CaGa (space group Cmcm), neutral missing Ga atom, at the Ga-rich extreme by r²SCAN → unrelaxed formation energy E_f 1.75 eV
Mg2Pd2Sn (space group P4/mbm) by r²SCAN (remark: metallic, and in good metals electrons carry most of the heat) → Pugh's ductility index (B/G) 2.81, longitudinal sound velocity vL 4.35 km s⁻¹, transverse acoustic velocity 2.14 km s⁻¹, vm 2.40 km s⁻¹, Debye temperature θD 273 K, glass limit of κ_lat 0.70 W m-1 K-1
ZnSb2 (space group P21/c) by r2SCAN with spin–orbit coupling (remark: The undoped crystal's own electrons and holes change the coefficient by 10 μV/K or more up to 10¹⁸ per cm³ at 600 K and up to 10¹⁹ at 900 K, and the second set's often at heavier doping and lower temperature too. Those values hang on the gap, and on giving electrons and holes the same relaxation time. r2SCAN usually makes a gap too narrow. HSE06 gives these bands a gap of 0.80 eV) → carrier concentration n = p in the undoped material at 300 K 3.1e+14 per cm³, carrier concentration n = p in the undoped material at 600 K 2.2e+17 per cm³, carrier concentration n = p in the undoped material at 900 K 2.8e+18 per cm³
bunsenite (nickel monoxide), (210) surface, top layer NiO, then NiO, from the bulk band edges by HSE → surface ionization energy 5.98 eV; vs lab value: NiO (Fm-3m): surface ionisation energy 5.4 eV
TiPt3 (space group I4/mmm) by MACE-MPA-0 (machine-learned potential) → formation energy -0.82 eV atom⁻¹
KSrTaSe4 (space group P21/m) by r2SCAN+rVV10 → formation energy -1.47 eV atom⁻¹
C17H15BrF3NO3 (space group P21) by r2SCAN+rVV10 → abs(CQ) for Br 553 MHz, position of the highest-frequency peak in the bromine NQR spectrum 277 MHz
(NH4)2Pd(C2O4)2·2H2O (space group P21/c) by r2SCAN+rVV10 → principal component of the electric field gradient at the nitrogen site -0.41 ×10²¹ V/m², asymmetry parameter of the electric field gradient at N 0.19, abs(CQ) for N 0.202 MHz, position of the highest-frequency peak in the nitrogen NQR spectrum 0.162 MHz
Ba2RhAu (space group Amm2) by r²SCAN (remark: metallic, and in good metals electrons carry most of the heat) → Pugh's ductility index (B/G) 2.28, longitudinal sound velocity vL 2.52 km s⁻¹, transverse acoustic velocity 1.32 km s⁻¹, vm 1.48 km s⁻¹, Debye temperature θD 141 K, glass limit of κ_lat 0.29 W m-1 K-1
Au4Zn4Sn (space group I4/m) by r²SCAN → formation energy -0.08 eV atom⁻¹
magnesium monoxide (space group R-3m) by G0W0+BSE → binding energy of the first direct exciton 0.803 eV, EX (lowest bright state) 6.175 eV, RI at 589 nm (incl. excitons) 1.690; vs lab value: MgO (Fm-3m): exciton binding 0.08 eV (by optical reflectance), refractive index 1.736 (visible spectrum)
C24H46Cl2P2Pd (space group P-1) by r2SCAN+rVV10 → V/N 8.2 A^3/atom
Na2AgHgF8 (space group P-1) by r²SCAN → mn* at 32° to the bc-plane normal 7.1 m_0, electron effective mass along an axis tilted 16 degrees from [01−1] 16 m_0
Fe3Sn2Ge (space group P6/mmm) by r²SCAN → magnetic moment at the Fe site 2.57 μB, magnetic moment at the Sn site -0.05 μB, magnetic moment at the Ge site -0.12 μB
CdZn4Se5 (space group R3m), biaxial ε∥ = -0.75%, (0001) plane by GGA-PBEsol (remark: without LO-TO splitting) → highest Γ-point phonon frequency 240 cm⁻¹
Cd3Zn3S2Te4 (space group P3m1) by optB88-vdW (remark: doubtful: it includes the strain energy of another functional's geometry) → formation energy -0.49 eV atom⁻¹
MnSc2UO8 (space group Cmmm) by r2SCAN+U → c-axis hole effective mass 1.7 m_0, m*h,a 3.1 m_0, effective mass of holes in the b direction 3.7 m_0
CsK(NO3)2 (space group C2/c) by r²SCAN → energy separation between the two highest valence bands 0.00 eV
Y6MoSb2 (space group P-62m) by r2SCAN+rVV10 → magnetisation μ0M 0.034 T, spin polarisation at the Fermi level -18 %
CaGeSeO6 (space group P312) by r²SCAN (remark: signs depend on the cell's orientation) → frequency-doubling coefficient d22 -1.26 pm/V
Cs3Ca2MgCl9 (space group P-3m1) by r2SCAN with spin–orbit coupling → magnitude of the valence-band spin splitting 0.00 meV, valence-band spin-splitting coefficient α 0.00 eV Å, spin-orbit-induced spin splitting in the conduction band 0.00 meV, linear spin-splitting coefficient of the conduction band 0.00 eV Å
V2SSe3 (space group Pmn21), biaxial ε∥ = -1.5%, (001) plane by r2SCAN+rVV10 → spin polarization around the Fermi energy 65.16 %, largest local spin magnetic moment μ_spin 1.271 μB, strain energy per atom 4.244 meV atom⁻¹, average in-plane stress (tensile positive) -2.143 GPa
calcium-titanium-zirconium-nickel glass (54 at.% Ca, 21 at.% Ti, 18 at.% Zr and 7 at.% Ni) by r²SCAN (remark: a learned potential made the glass; the alloy has partly unmixed) → constant-volume specific heat (harmonic approximation, 100 K) 0.348 J/(g K), constant-volume specific heat (harmonic approximation, 150 K) 0.410 J/(g K), constant-volume specific heat (harmonic approximation, 200 K) 0.437 J/(g K), constant-volume specific heat (harmonic approximation, 250 K) 0.451 J/(g K), constant-volume specific heat (harmonic approximation, 300 K) 0.459 J/(g K), constant-volume specific heat (harmonic approximation, 400 K) 0.467 J/(g K)
PtCu5Zn6 (space group Immm) by r²SCAN (remark: doubtful: it relaxed to a cell whose proportions differ from the given one's by over 8%) → V/N 12.8 A^3/atom
CaZnSi2 (space group Cmcm) by r²SCAN → reflectance trough wavelength 470 nm, reflectivity at the dip wavelength 45 %
dicalcium diborate (space group P21/c), absolute temperature 300 K by r²SCAN → median mean free path of heat carriers 19 nm, median phonon group velocity (heat-carrying modes) 3.2 km s⁻¹, thermal-conductivity-weighted median phonon lifetime 6.0 ps
iron diboride (space group P63/mmc), (10-10) surface, thickness t = 4.8 Å by GGA-PBEsol → workfunction 4.63 eV
Ti5Se4(110) contact on cubic CdS(110) by r2SCAN+rVV10 with HSE06 band edges (remark: this method failed a lab check: a barrier's change between two metals on one substrate) → n-type SBH -0.07 eV, p-type SBH 2.18 eV
La3Co2Zn9 (space group Immm) by r²SCAN → lanthanum 5d density of states at the Fermi energy per eV per lanthanum atom 1.31, lanthanum 4f density of states at the Fermi energy per eV per lanthanum atom 0.12, cobalt 3d density of states at the Fermi energy per eV per cobalt atom 0.64, zinc 3d density of states at the Fermi energy per eV per zinc atom 0.012
PrNbO4 (space group C2/c) by r²SCAN → elastic stiffness C11 180 GPa, elastic stiffness C12 51.3 GPa, elastic stiffness C13 119 GPa, elastic stiffness C22 186 GPa, elastic stiffness C23 96.9 GPa, elastic stiffness C33 253 GPa
Ba2Y(CO3)2F3 (space group Pbcn), S on F's site, site 8d at 0.09 0.15 0.58 by r2SCAN with HSE06 band edges (remark: further charges may be stable) → (+1/+3) thermodynamic transition level above the valence band edge 0.96 eV, (+1/+3) thermodynamic transition level below the conduction band edge 6.40 eV, (0/+1) thermodynamic transition level above the valence band edge 2.42 eV, (0/+1) thermodynamic transition level below the conduction band edge 4.95 eV, (-1/0) thermodynamic transition level above the valence band edge 2.73 eV, (-1/0) thermodynamic transition level below the conduction band edge 4.63 eV
BaSr3Zn (space group Pm-3m) by r²SCAN → interband part of Im ε(ω) at a photon energy of 3 eV 3.5, interband part of Im ε(ω) at a photon energy of 5 eV 1.8